compound	unit cell volume (lab-measured) [Å³]
Cs2NaCrF6 (R-3m, hexagonal axes, Z = 6, diffraction)	1024
Eu2CuTe2S2O14 (P-1, Z = 1, 298 K, diffraction)	288.4
In2O3 (α, corundum, R-3c, hexagonal axes, 30 atoms per cell)	378.3
YbB6 (cubic, Pm-3m, 7 atoms per cell)	71.27
ScRu (Pm-3m, 2 atoms per cell, diffraction)	32.86
C4H6DyFO6 (C2/m, Z = 4, 293 K, diffraction)	718.5
AgCN (R3m, R3m, hexagonal axes, 9 atoms per cell)	164.9
NbS2Cl2 (C2/m, Z = 4, diffraction)	438.1